First-principles data

crystal  symmetry  case  theory  remark  result  experiment
LiBiTe2  R-3m  -  r2SCAN+rVV10  -  volumetric mass density 6.66 g cm⁻³; energy above the convex hull of competing phases 4 meV atom⁻¹  -
MgNb2O5  Cmcm  -  GGA-PBEsol  -  V/N 12 Å³ per atom  -
B4 MgO  -  +3% equibiaxial strain in (11-20), other strain components zero  GGA-PBEsol  -  hole effective mass m_h* harmonically averaged over directions 0.976 mₑ; energy relative to the unstrained structure 15.55 meV atom⁻¹; mean in-plane normal stress in the tension-positive convention 6.919 GPa  -
MgGaGe  P4/nmm  -  r²SCAN  -  root-mean-square Fermi speed ⟨v_F²⟩^(1/2) 10.60 10⁵ m/s; plasma frequency anisotropy ω_p,mid/ω_p,min 1.4  -
HgIn  P4/mmm  -  r²SCAN  -  V/N 26 Å³ per atom  HgIn (R-3m): volume = 24.34 Å³/atom (diffraction)
Na5Cl4Br  R-3m  +1.2% biaxial strain in the (11-20) plane  PET-OMat-S (machine-learned potential)  -  V/N 24 Å³ per atom  -
CaC2-type BaO2  -  -  GGA-PBEsol  doubtful  lattice constant c 6.753 Å  a = 3.807, c = 6.83 Å
cubic Li2S  -  -  GGA-PBE  -  V/N 16 Å³ per atom  volume = 15.62 Å³/atom (diffraction)
Cs4CoSiO6  Amm2  -  r2SCAN+U  -  formation energy -1.9 eV atom⁻¹  -
L12 ZrAl3  Pm-3m  -  GGA-PBEsol  -  resistivity of a square wire of width 8 nm at 300 K 20.8 micro-ohm cm  -
β-BeO  -  -  GGA-PBEsol  -  V/N 7 Å³ per atom  volume = 6.97 Å³/atom (diffraction)
Na2TaNbO6  R3  -  GGA-PBEsol  -  V/N 12 Å³ per atom  -